DFT results

Q: What does r²SCAN+D4 give for WSI4 (I4)?
A: The enthalpy of formation is -0.20 eV per atom.

Q: What does r2SCAN meta-GGA give for Pt4Lu3Ge4 (Immm)?
A: The ρ_calc is 13.42 g/cm3, the E_hull (compound itself excluded from the hull) is 50 meV per atom, the cohesive energy (E_coh) is 5.66 eV per atom and the Fermi-level density of states is 0.31 per eV per atom.

As measured, ZnMgO2 (alloy, P63mc) has a band gap of 4.5 eV (film).
Task: estimate the GW (G0W0 from PBEsol) result for ZnMgO2 (P-6m2).
Answer: calculated direct gap E_g,dir 3.815 eV

Experiment gives ZnS (P63mc) a band gap of 3.91 eV (2H, 2 K, gap at Gamma).
Q: What does GW (G0W0 from PBEsol) give for wurtzite zinc sulfide (P63mc)?
A: The calculated direct gap E_g,dir is 3.409 eV.

Task: estimate the phonons alone in PBEsol, at 300 K result for MnP-type RhSb.
Answer: electron MFP at 300 K 8.5 nm

Q: What does DFT (PBEsol) give for MoWTa (P3m1)?
A: The basal-plane ρλ is 8.693 10⁻¹⁶ Ω m² and the c-axis resistivity scaling figure of merit (ρ_0λ) is 7.787 10⁻¹⁶ Ω m².

Q: What does DFT (PBEsol) give for Pb3CdSe4 (R-3m)?
A: The atomic volume is 26.8 Å³/atom.

Q: What does r2SCAN meta-GGA give for NbLi2SbO6 (P-1)?
A: The enthalpy of formation is -2.29 eV per atom.

Task: estimate the r²SCAN+U result for Al3MoO6 (R32).
Answer: ρ_calc 4.89 g/cm3 and E_hull (compound itself excluded from the hull) 24 meV per atom

Q: What does r²SCAN+rVV10 give for LaHBr2 (P63/mmc)?
A: The ρ_calc is 4.91 g/cm3, the E_hull (compound itself excluded from the hull) is -43 meV per atom and the cohesive energy (E_coh) is 4.22 eV per atom.

Q: What does DFT-LDA give for α-Sn (Fd-3m) (remark: doubtful)?
A: The D(E) averaged from about 0.2 eV below to about 0.2 eV above E_F is 0.029 states/eV per atom.

Task: estimate the HSE06 hybrid DFT result for InAuZr (F-43m).
Answer: calculated direct band gap 0.88 eV

Task: estimate the GLLB-SC result for Mo4S3TeSe4 (Pm).
Answer: average electron effective mass 0.66 m_e

Q: What does PET-OMAD-S (machine-learned potential) give for Heusler SnNi2Lu?
A: The polycrystalline shear modulus in the Voigt-Reuss-Hill approximation is 43.34 GPa, the modulus of elasticity (Hill average) is 116.7 GPa, the elastic stiffness constant C11 is 171.9 GPa, the elastic stiffness constant C12 is 103.1 GPa, the elastic stiffness constant C44 is 50.57 GPa and the polycrystalline Poisson's ratio ν (Hill average) is 0.346.

Q: What does r²SCAN+rVV10, averaged at 300 K give for CdGaAlTe4 (I-4)?
A: The direction-averaged hole mass is 0.60 m_e.

Task: estimate the r²SCAN+rVV10 result for KSbCl4 (P2/c).
Answer: atomic volume 29.2 Å³/atom

Experimentally, GeSe (Pnma) has a smallest direct gap of 1.21 eV (orthorhombic layered, 300 K, photoreflectance).
Q: What does HSE06 hybrid DFT give for α-GeSe (Pnma)?
A: The calculated direct band gap is 1.28 eV.

Q: What does revPBE give for HfSiC2 (P-4m2)?
A: The calculated band gap is 0.00 eV.

Q: What does DFT (PBE) give for InGaSTe (Pm) (+1.6% biaxial strain in the (001) plane) (remark: doubtful)?
A: The hole effective mass (harmonic mean over directions) is 1.134 m_e.

In experiments on unstrained Sr2TiO4 (I4/mmm), the band gap is 3.52 eV (powder, 295 K, diffuse reflectance).
Task: estimate the DFT (PBE) result for layered perovskite strontium orthotitanate (-1% (001) biaxial strain).
Answer: calculated band gap 2.12 eV

Task: estimate the r2SCAN meta-GGA result for SiC: 4H-SiC with 2 C and 1 O added, and 1 Si removed, structure 2cdd54.
Answer: ΔE vs. initial structure -5.42 eV

Task: estimate the PET-OMAD-S (machine-learned potential) result for Cu3VSe4 (P-43m).
Answer: atomic volume 20.9 Å³/atom

Q: What does Boltzmann equation in PET-MAD, on a structure that the potential relaxed and DFT didn't give for KY(TeO3)2 (P21/c) (temperature: 300)?
A: The coherence fraction κ_C/κ_L at 300 K (MLIP, BTE) is 23 %, the 4ph share of the total scattering rate of heat-carrying phonons at 300 K (phonon BTE with an ML potential) is 12 % and the Λ at κ_cum/κ_L = 0.5 (MLP-based phonon BTE, 300 K) is 5.5 nm.

Task: estimate the r2SCAN meta-GGA result for NiMnS2 (P3m1).
Answer: enthalpy of formation -0.68 eV per atom